At the DFT-r2SCAN level, ScAuGe [F-43m] shows a c_V(298 K) of 0.224 J/(g K).

At the DFT-r2SCAN level, MnZn2As2 [P-3m1] shows a volume of 19 Å³ per atom.

At the DFT-r2SCAN level, Ba5Ca2Ta3O15 [I4/m] shows a μ_0M of 0.031 T and a spin polarisation P(E_F) of -95 %.

At the r2SCAN+rVV10 level, the Cu (110)/1L-MoSi2N4 junction shows an unrelaxed separation energy per unit area of 0.533 J m-2, an interfacial spacing of 2.49 Å, a contact work function of 4.49 eV and a change in E_vac after adding the 2D layer of -0.988 eV.

According to r2SCAN+SOC, the P_{S} defect in Pd3S [Cmcm] (x_P = 12.5%) has a density of electronic states g(E) within roughly 0.4 eV on either side of the Fermi level of 0.518 states/eV per atom.

According to DFT-r2SCAN, Ca5Pd2Bi [I4/mcm] has a magnetic moment per atom of 0.0 Bohr magnetons per atom.

At the DFT-r2SCAN level, ScMg4 [I4/m] shows an EFG V_zz (Sc) of -0.50 ×10²¹ V/m², a Sc quadrupolar asymmetry parameter η_Q of 0.00, an abs(C_Q) for Sc of 2.64 MHz, a highest ν_NQR(Sc) of 0.566 MHz, an EFG V_zz (Mg) of 0.53 ×10²¹ V/m² and a Mg quadrupolar asymmetry parameter η_Q of 0.04.

According to r2SCAN+rVV10, a Sc2SiS(001) slab [I41/amd] has a specific surface energy of 1.0 J m-2.

At the DFT-HSE06 level, Al3NP2 [P63mc] (7.5 GPa) shows an a-axis length of 3.525 Å, a lattice parameter c of 17.58 Å, a mass per unit volume of 2.755 g/cm3, a ⟨d_NN⟩ of 2.086 Å, a shortest Al nearest-neighbour distance of 1.859 Å and a longest Al–neighbour distance in the first coordination sphere of 2.311 Å.

Experimentally, ZrS2 (P-3m1) at ambient pressure has a highest zone-centre phonon of 335 cm⁻¹ (Raman at room temperature). According to PET-OMAD-S+D3(BJ) (machine-learned potential), zirconium disulfide [R-3m] (0.5 GPa) (remark: without LO-TO splitting) has a maximum zone-center phonon frequency (no LO-TO splitting) of 335 cm⁻¹.

At the DFT-r2SCAN level, the Al_{Zn} defect (site 1 of 4) in Ir2AgZn9 [P4/mmm] (substituted fraction x = 1/36) shows an a-axis length of 3.856 Å, a lattice parameter c of 11.32 Å, a mean dopant–neighbour distance over the 12 closest atoms of 2.769 Å and a per-atom volume change ΔV/V_0 of 0.265 %.

At the r2SCAN+rVV10 level, B38C31N20H11 glass (3.148 g/cm3) (remark: a learned potential made the glass; the glass is under strong stress) shows an isotropic pressure of 37.9 GPa.

According to r2SCAN+rVV10, LiGeSi2As3 [C2/m] has a magnetic moment per atom of 0.0 Bohr magnetons per atom.

At the r2SCAN+U level, BaFeH2P3O11 [P1] shows an average atomic basin volume of barium from Bader analysis of 24.5 Å3, an average atomic basin volume of iron from Bader analysis of 7.5 Å3, an average atomic basin volume of hydrogen from Bader analysis of 1.3 Å3, an average atomic basin volume of phosphorus from Bader analysis of 2.8 Å3 and an average atomic basin volume of oxygen from Bader analysis of 15.4 Å3.

According to r2SCAN+U, Ca2TaWO6 [R3] has a magnetic moment per atom of 0.0 Bohr magnetons per atom.

According to DFT-r2SCAN, NbRhGa2 [P4/mmm] has a wavelength of the reflectance dip of 460 nm and a minimum reflectance of the dip of 45 %.

According to r2SCAN with HSE06 band edges, the C_{N} defect in YSc5N6 [C2/m] (Wyckoff 4i, x = 0.26, y = 0, z = 0.74, growth conditions giving the defect its lowest formation energy) has a formation energy ΔE_f with the Fermi level at the center of the bandgap of 1.19 eV.

At the r2SCAN+SOC level, C14H11ClN2O [P-1] shows a spin splitting ΔE_VB of 0.00 meV, a k-linear spin-splitting coefficient of the valence band of 0.00 eV Å, a CB spin splitting of 0.00 meV and a spin-splitting parameter α of the conduction band of 0.00 eV Å.

According to r2SCAN+U, Sr2HfMoO6 [P21/c] has a largest spin magnetic moment in an atom-centered sphere of 1.10 μ_B and an energy difference E_non-AM − E_AM between the most stable non-altermagnetic and altermagnetic orders of -20 meV per magnetic atom.

According to DFT-r2SCAN, the Ta3Sb/amorphous Al2O3 interface (remark: a learned potential made the glass) has a metal work function after separation from the dielectric of 4.265 eV and an unrelaxed interfacial separation energy per unit area of 0.761 J m-2.

At the DFT-r2SCAN level, Y2Ge [P-3m1] shows a magnetic moment per atom of 0.0 Bohr magnetons per atom.

At the DFT-r2SCAN level, LiCeNp2Se4 [P2/m] shows a μ_0M of 0.57 T and a spin polarisation P(E_F) of 44 %.

According to PET-OMat-S (machine-learned potential), TiTa2V3N6 [P3m1] has a lowest zone-center optical phonon frequency (negative if imaginary) of 72.49 cm⁻¹.

According to DFT-r2SCAN, Y2RuO6 [P21/c] (at 600 kelvin) has a cubic anharmonic force as a percentage of the harmonic force at classical thermal displacements of 23, a percent of heat-carrying phonon scattering due to four-phonon processes of 10 and a percent of lattice heat conduction due to interband phonon tunneling of 26.

At the r2SCAN with HSE06 band edges level, the Al_{Mg} defect in magnesium orthotellurate [R-3] (Δμ at the growth limit of lowest defect ΔH_f) (remark: further charges may be stable) shows a defect formation energy of the +1 charge state for E_F at the valence band edge of -1.92 eV and a defect formation energy of the -1 charge state for E_F at the valence band edge of 7.09 eV.

According to DFT-PBEsol, molybdenum dioxide [Pa-3] (sheared by +2.4% between the [001] and [110] axes) has a magnetic moment per atom of 0.6 Bohr magnetons per atom.

At the DFT-r2SCAN level, ScZrCu [Fmmm] shows a volume-normalised absorption cross-section of a small spherical particle in water over 400–700 nm of 18 μm²/μm³ and a volume-normalised absorption cross-section of a small spherical particle in water over 700–1350 nm of 3.2 μm²/μm³.

According to DFT-PBEsol, scandium vanadate [P2/c] (-0.8% uniaxial deformation along [010]) has a strain-induced change in total energy of 0.269 meV atom⁻¹ and an axial stress under uniaxial loading (tensile positive) of -1.064 GPa.

At the DFT-r2SCAN level, Y3Cu2Si3 [Cmcm] shows a DOS at the Fermi level of 0.57 per eV per atom.

According to r2SCAN+rVV10, lithium tartrate [C2221] has an energy separation between the two highest valence bands of 0.00 eV.

At the r2SCAN with HSE06 band edges level, the V_{O} defect in La4Si2O7Se3 [I41/amd] (16h site at (0, 0.03, 0.17)) (remark: further charges may be stable) shows a PL band width W(300 K) for hole capture by the +1 state of 0.45 eV.

According to PBEsol, harmonic, TiSn3O8 [Immm] (element: Ti) has a Ti RMS thermal displacement per Cartesian direction at 298 K from PBEsol of 0.067 Å.